DFT results

According to r2SCAN, Cd3SeS2 (Cmc21, No. 36) has a shear modulus of 16 GPa and a Young's modulus of 44 GPa.
According to r2SCAN, Er3NiGaS7 (P63) has a shear modulus of 40.2 GPa, a Young's modulus of 101 GPa, a Poisson ratio of 0.26, a density of 5.95 g/cm³, a hydrostatic bulk modulus of 69.6 GPa and a universal anisotropy index of 0.02.
At the r2SCAN+rVV10 level, GaInTl2Te4 (P4/nbm, No. 125) shows a shear modulus of 16 GPa and a Young's modulus of 40 GPa.
According to r2SCAN+rVV10, CuC3N7H4 (P-1) has a shear modulus of 7.5 GPa, a Young's modulus of 19.8 GPa, a Poisson ratio of 0.32, a density of 2.06 g/cm³, a hydrostatic bulk modulus of 16.2 GPa and a universal anisotropy index of 7.0.
According to r2SCAN, Zr5ScN6 (C2/m, No. 12) has a shear modulus of 162 GPa, a Young's modulus of 402 GPa, a Poisson ratio of 0.24, a density of 6.79 g/cm³, a hydrostatic bulk modulus of 256 GPa and a universal anisotropy index of 0.22.
According to r2SCAN, Rh3NiSc2 (R-3m, No. 166) has a shear modulus of 74.4 GPa, a Young's modulus of 196 GPa, a Poisson ratio of 0.32, a density of 8.19 g/cm³, a hydrostatic bulk modulus of 181 GPa and a universal anisotropy index of 0.42.
At the r2SCAN+U level, double perovskite NbLa2LiO6 shows a shear modulus of 57 GPa and a Young's modulus of 144 GPa.
According to r2SCAN, Cu3Sr2O2Se2 (I4/mmm, No. 139) has a shear modulus of 42.5 GPa, a Young's modulus of 108 GPa, a Poisson ratio of 0.27, a density of 6.15 g/cm³, a hydrostatic bulk modulus of 74.2 GPa and a universal anisotropy index of 0.31.
According to r2SCAN+D4, La2HPO2 (Imm2) has a shear modulus of 25 GPa and a Young's modulus of 66 GPa.
At the r2SCAN level, AlGaCuLa (R3m, No. 160) shows a shear modulus of 46.9 GPa, a Young's modulus of 116 GPa, a Poisson ratio of 0.24, a density of 5.88 g/cm³, a hydrostatic bulk modulus of 73.9 GPa and a universal anisotropy index of 1.1.
At the r2SCAN level, AlMn6ScGe5 (P-6m2, No. 187) shows a shear modulus of 96 GPa and a Young's modulus of 228 GPa.
At the r2SCAN level, Sn6Mn6Y (P6/mmm, No. 191) shows a shear modulus of 48 GPa and a Young's modulus of 113 GPa.
According to r2SCAN, Co3LaSiB (P6/mmm, No. 191) has a shear modulus of 66.6 GPa, a Young's modulus of 177 GPa, a Poisson ratio of 0.33, a density of 7.74 g/cm³, a hydrostatic bulk modulus of 173 GPa and a universal anisotropy index of 1.4.
According to r2SCAN+rVV10, C6H11N2O4P (P-1, No. 2) has a shear modulus of 6.7 GPa, a Young's modulus of 17.1 GPa, a Poisson ratio of 0.27, a density of 1.60 g/cm³, a hydrostatic bulk modulus of 9.7 GPa and a universal anisotropy index of 4.4.
According to r2SCAN, FeB-type NiY has a shear modulus of 23.3 GPa, a Young's modulus of 63.9 GPa, a Poisson ratio of 0.37, a density of 6.10 g/cm³, a hydrostatic bulk modulus of 81.5 GPa and a universal anisotropy index of 0.40.
At the r2SCAN+U level, W2MnYO8 (P-1, No. 2) shows a shear modulus of 52.1 GPa, a Young's modulus of 139 GPa, a Poisson ratio of 0.33, a density of 7.29 g/cm³, a hydrostatic bulk modulus of 134 GPa and a universal anisotropy index of 0.62.
According to r2SCAN+U, Sr2CoInO5 (Cmc21) has a shear modulus of 53.3 GPa, a Young's modulus of 133 GPa, a Poisson ratio of 0.25, a density of 5.83 g/cm³, a hydrostatic bulk modulus of 87.4 GPa and a universal anisotropy index of 0.48.
At the r2SCAN level, Au2CuMg3 (Cmmm, No. 65) shows a shear modulus of 34.9 GPa, a Young's modulus of 92.2 GPa, a Poisson ratio of 0.32, a density of 8.75 g/cm³, a hydrostatic bulk modulus of 86.6 GPa and a universal anisotropy index of 2.9.
At the r2SCAN level, ScCa4AsS4 (I4/mmm, No. 139) shows a shear modulus of 47 GPa and a Young's modulus of 114 GPa.
According to r2SCAN, Ba2CuGe3 (Fmmm) has a shear modulus of 39.1 GPa, a Young's modulus of 93.8 GPa, a Poisson ratio of 0.20, a density of 5.77 g/cm³, a hydrostatic bulk modulus of 51.7 GPa and a universal anisotropy index of 0.16.
According to r2SCAN, Pt4La3Ge2 (C2/m, No. 12) has a shear modulus of 27.1 GPa, a Young's modulus of 75.0 GPa, a Poisson ratio of 0.38, a density of 10.8 g/cm³, a hydrostatic bulk modulus of 102 GPa and a universal anisotropy index of 0.53.
According to r2SCAN+U, RhCoBaO6 (P1, No. 1) has a shear modulus of 39.1 GPa, a Young's modulus of 104 GPa, a Poisson ratio of 0.33, a density of 5.17 g/cm³, a hydrostatic bulk modulus of 98.4 GPa and a universal anisotropy index of 1.1.
According to r2SCAN, MnSmCsSe3 (Cmcm, No. 63) has a shear modulus of 15 GPa and a Young's modulus of 37 GPa.
According to r2SCAN, Pd2ZnIn2 (Immm) has a shear modulus of 33.8 GPa, a Young's modulus of 91.9 GPa, a Poisson ratio of 0.36, a density of 9.32 g/cm³, a hydrostatic bulk modulus of 108 GPa and a universal anisotropy index of 0.40.
At the r2SCAN+rVV10 level, MgCa4Se5 (R-3m, No. 166) shows a shear modulus of 37.0 GPa, a Young's modulus of 91.0 GPa, a Poisson ratio of 0.23, a density of 3.91 g/cm³, a hydrostatic bulk modulus of 56.3 GPa and a universal anisotropy index of 0.17.
Experiment gives Mo2C (Pbcn) a shear modulus of 139 GPa (ultrasonic pulse-echo) and a Poisson's ratio of 0.264 (ultrasonic pulse-echo). Experiment gives Mo2C (phase not stated) a density of 8.9 g/cm³ (given as specific gravity) and a bulk modulus of 307 GPa. Experiment gives Mo2C (β, hcp, P63/mmc) a Young's modulus of 533 GPa. At the r2SCAN level, Mo2C (P-31m) shows a shear modulus of 154 GPa, a Young's modulus of 397 GPa, a Poisson ratio of 0.29, a density of 9.07 g/cm³, a hydrostatic bulk modulus of 312 GPa and a universal anisotropy index of 0.11.
According to r2SCAN+rVV10, Pd3MgBa2Sb4 (P-4m2, No. 115) has a shear modulus of 29.1 GPa, a Young's modulus of 76.8 GPa, a Poisson ratio of 0.32, a density of 7.33 g/cm³, a hydrostatic bulk modulus of 71.6 GPa and a universal anisotropy index of 0.10.
At the r2SCAN level, Cu2Ir3La (P6/mmm, No. 191) shows a shear modulus of 78.8 GPa, a Young's modulus of 208 GPa, a Poisson ratio of 0.32, a density of 14 g/cm³, a hydrostatic bulk modulus of 192 GPa and a universal anisotropy index of 0.09.
At the r2SCAN level, Ta4Rh (I4/m) shows a shear modulus of 74.2 GPa, a Young's modulus of 200 GPa, a Poisson ratio of 0.35, a density of 16.1 g/cm³, a hydrostatic bulk modulus of 224 GPa and a universal anisotropy index of 0.04.
According to r2SCAN+rVV10, LaTlTe4 (P4/nbm, No. 125) has a shear modulus of 18 GPa and a Young's modulus of 45 GPa.
At the r2SCAN level, ScZr2C2O2 (R-3m) shows a shear modulus of 91 GPa and a Young's modulus of 237 GPa.
According to r2SCAN, LaAg6Ga2 (P4/mmm) has a shear modulus of 25.6 GPa, a Young's modulus of 70.0 GPa, a Poisson ratio of 0.37, a density of 8.79 g/cm³, a hydrostatic bulk modulus of 88.4 GPa and a universal anisotropy index of 2.6.